Computed values

Within PBEsol+DMFT, RuPdCo in P3m1 is found to have a linear specific heat coefficient γ of 39.12 mJ/(mol K²).
RuIrCu in P4/nmm was studied in PBEsol+DMFT, where its linear specific heat coefficient γ equals 6.345 mJ/(mol K²).
Within PBEsol+DMFT, rhombohedral LaNiO3 is found to have a linear specific heat coefficient γ of 9.265 mJ/(mol K²). Experimentally, LaNiO3 (R-3c) has a Sommerfeld coefficient of 11.7 mJ/(mol K²) (on a single crystal).
TiCo4Cu3 in I4/mmm was studied in PBEsol+DMFT, where its linear specific heat coefficient γ equals 84.64 mJ/(mol K²).
Fe2RuIr8 in C2/m was studied in PBEsol+DMFT (remark: not the ground state), where its linear specific heat coefficient γ equals 48.06 mJ/(mol K²).
Within PBEsol+DMFT, HfTaTi2N4 in I4/mmm is found to have a linear specific heat coefficient γ of 8.960 mJ/(mol K²).
Within PBEsol+DMFT, FeCoSi in Pnma (at 2.5 GPa) is found to have a linear specific heat coefficient γ of 17.037 mJ/(mol K²).
A (100)-oriented surface of Ti5Te in Cmmm (6.0 Å film) was studied in PBEsol+DMFT, where its linear specific heat coefficient γ equals 31.752 mJ/(mol K²).